Computed values

We ran r2SCAN+U on ScVSbO$_6$ (space group C2/c, monoclinic) and found that its vibrational contribution to the entropy at 50 K is 5.4 J/(mol K), its vibrational contribution to the entropy at 100 K is 27.9 J/(mol K), its vibrational contribution to the entropy at 200 K is 88.2 J/(mol K), its vibrational contribution to the entropy at 298 K is 145.8 J/(mol K), its vibrational contribution to the entropy at 600 K is 278.1 J/(mol K) and its vibrational contribution to the entropy at 1000 K is 386.1 J/(mol K). We ran r2SCAN+rVV10 on chalcopyrite cadmium tin diphosphide (CdSnP2) and found that its vibrational contribution to the entropy at 50 K is 20.0 J/(mol K), its vibrational contribution to the entropy at 100 K is 48.8 J/(mol K), its vibrational contribution to the entropy at 200 K is 96.4 J/(mol K), its vibrational contribution to the entropy at 298 K is 130.8 J/(mol K), its vibrational contribution to the entropy at 600 K is 196.8 J/(mol K) and its vibrational contribution to the entropy at 1000 K is 246.8 J/(mol K). Experiment gives it a standard entropy of 150.7 J/(mol K). When antiperovskite Mn4N (space group Pm-3m) is calculated with r2SCAN, the vibrational contribution to the entropy at 50 K is 7.0 J/(mol K), the vibrational contribution to the entropy at 100 K is 34.0 J/(mol K), the vibrational contribution to the entropy at 200 K is 87.5 J/(mol K), the vibrational contribution to the entropy at 298 K is 128.0 J/(mol K), the vibrational contribution to the entropy at 600 K is 207.5 J/(mol K) and the vibrational contribution to the entropy at 1000 K is 269.5 J/(mol K). When Bi2O2Se (space group I4/mmm) is calculated with r2SCAN, the vibrational contribution to the entropy at 50 K is 32.5 J/(mol K), the vibrational contribution to the entropy at 100 K is 74.0 J/(mol K), the vibrational contribution to the entropy at 200 K is 134.5 J/(mol K), the vibrational contribution to the entropy at 298 K is 177.5 J/(mol K), the vibrational contribution to the entropy at 600 K is 259.5 J/(mol K) and the vibrational contribution to the entropy at 1000 K is 322.5 J/(mol K). In experiments on it, the standard entropy is 180 J/(mol K) (at 298 K, from decomposition pressures). We ran r2SCAN on tin(IV) oxide (SnO$_2$) (space group Pbcn, orthorhombic) and found that its vibrational contribution to the entropy at 50 K is 2.4 J/(mol K), its vibrational contribution to the entropy at 100 K is 11.1 J/(mol K), its vibrational contribution to the entropy at 200 K is 32.7 J/(mol K), its vibrational contribution to the entropy at 298 K is 52.5 J/(mol K), its vibrational contribution to the entropy at 600 K is 96.3 J/(mol K) and its vibrational contribution to the entropy at 1000 K is 132.6 J/(mol K). Measurements on SnO2 (cassiterite, P42/mnm) find a standard entropy of 49.04 J/(mol K) (298 K). When BaB$_4$S$_7$ (space group Pmn2$_1$, orthorhombic) is calculated with r2SCAN, the vibrational contribution to the entropy at 50 K is 16 J/(mol K), the vibrational contribution to the entropy at 100 K is 58 J/(mol K), the vibrational contribution to the entropy at 200 K is 148 J/(mol K), the vibrational contribution to the entropy at 298 K is 228 J/(mol K), the vibrational contribution to the entropy at 600 K is 404 J/(mol K) and the vibrational contribution to the entropy at 1000 K is 548 J/(mol K). When CsDyZnSe₃ (space group Cmcm) is calculated with r2SCAN+rVV10, the vibrational contribution to the entropy at 50 K is 43.2 J/(mol K), the vibrational contribution to the entropy at 100 K is 107.4 J/(mol K), the vibrational contribution to the entropy at 200 K is 196.8 J/(mol K), the vibrational contribution to the entropy at 298 K is 253.8 J/(mol K), the vibrational contribution to the entropy at 600 K is 356.4 J/(mol K) and the vibrational contribution to the entropy at 1000 K is 432.6 J/(mol K). When Ni$_4$Ge$_3$Si (space group P2$_1$/m, monoclinic) is calculated with r2SCAN, the vibrational contribution to the entropy at 50 K is 13.6 J/(mol K), the vibrational contribution to the entropy at 100 K is 60.8 J/(mol K), the vibrational contribution to the entropy at 200 K is 157.6 J/(mol K), the vibrational contribution to the entropy at 298 K is 227.2 J/(mol K), the vibrational contribution to the entropy at 600 K is 360.0 J/(mol K) and the vibrational contribution to the entropy at 1000 K is 460.8 J/(mol K). When GeTeSe (space group Immm, orthorhombic) is calculated with r2SCAN+rVV10, the vibrational contribution to the entropy at 50 K is 25.2 J/(mol K), the vibrational contribution to the entropy at 100 K is 55.5 J/(mol K), the vibrational contribution to the entropy at 200 K is 98.7 J/(mol K), the vibrational contribution to the entropy at 298 K is 126.6 J/(mol K), the vibrational contribution to the entropy at 600 K is 177.6 J/(mol K) and the vibrational contribution to the entropy at 1000 K is 215.4 J/(mol K). We ran r2SCAN on Mo$_5$As$_4$ (space group I4/m, tetragonal) and found that its vibrational contribution to the entropy at 50 K is 14.4 J/(mol K), its vibrational contribution to the entropy at 100 K is 68.4 J/(mol K), its vibrational contribution to the entropy at 200 K is 178.2 J/(mol K), its vibrational contribution to the entropy at 298 K is 258.3 J/(mol K), its vibrational contribution to the entropy at 600 K is 408.6 J/(mol K) and its vibrational contribution to the entropy at 1000 K is 521.1 J/(mol K). When lithium orthogermanate (Li$_4$GeO$_4$) (space group Cmcm, orthorhombic) is calculated with r2SCAN, the vibrational contribution to the entropy at 50 K is 3.6 J/(mol K), the vibrational contribution to the entropy at 100 K is 19.8 J/(mol K), the vibrational contribution to the entropy at 200 K is 72.0 J/(mol K), the vibrational contribution to the entropy at 298 K is 126.0 J/(mol K), the vibrational contribution to the entropy at 600 K is 254.7 J/(mol K) and the vibrational contribution to the entropy at 1000 K is 361.8 J/(mol K). When LiSmGe (space group P-62m) is calculated with r2SCAN, the vibrational contribution to the entropy at 50 K is 10.8 J/(mol K), the vibrational contribution to the entropy at 100 K is 33.3 J/(mol K), the vibrational contribution to the entropy at 200 K is 70.8 J/(mol K), the vibrational contribution to the entropy at 298 K is 96.9 J/(mol K), the vibrational contribution to the entropy at 600 K is 146.7 J/(mol K) and the vibrational contribution to the entropy at 1000 K is 184.5 J/(mol K). When Zn$_4$MnTe$_5$ (space group I$\bar{4}$, tetragonal) is calculated with r2SCAN+rVV10, the vibrational contribution to the entropy at 50 K is 69 J/(mol K), the vibrational contribution to the entropy at 100 K is 170 J/(mol K), the vibrational contribution to the entropy at 200 K is 316 J/(mol K), the vibrational contribution to the entropy at 298 K is 410 J/(mol K), the vibrational contribution to the entropy at 600 K is 581 J/(mol K) and the vibrational contribution to the entropy at 1000 K is 708 J/(mol K). We ran r2SCAN on Rb$_2$LiGaF$_6$ (space group R$\bar{3}$m, rhombohedral) and found that its vibrational contribution to the entropy at 50 K is 27 J/(mol K), its vibrational contribution to the entropy at 100 K is 88 J/(mol K), its vibrational contribution to the entropy at 200 K is 196 J/(mol K), its vibrational contribution to the entropy at 298 K is 278 J/(mol K), its vibrational contribution to the entropy at 600 K is 440 J/(mol K) and its vibrational contribution to the entropy at 1000 K is 564 J/(mol K). When Mg$_4$TeSe$_3$ (space group R3m, rhombohedral) is calculated with r2SCAN+rVV10, the vibrational contribution to the entropy at 50 K is 37.6 J/(mol K), the vibrational contribution to the entropy at 100 K is 97.6 J/(mol K), the vibrational contribution to the entropy at 200 K is 198.4 J/(mol K), the vibrational contribution to the entropy at 298 K is 268.8 J/(mol K), the vibrational contribution to the entropy at 600 K is 402.4 J/(mol K) and the vibrational contribution to the entropy at 1000 K is 503.2 J/(mol K). We ran r2SCAN on Gd$_4$Ru$_6$O$_{19}$ (space group I23, cubic) and found that its vibrational contribution to the entropy at 50 K is 49 J/(mol K), its vibrational contribution to the entropy at 100 K is 154 J/(mol K), its vibrational contribution to the entropy at 200 K is 380 J/(mol K), its vibrational contribution to the entropy at 298 K is 577 J/(mol K), its vibrational contribution to the entropy at 600 K is 1012 J/(mol K) and its vibrational contribution to the entropy at 1000 K is 1363 J/(mol K).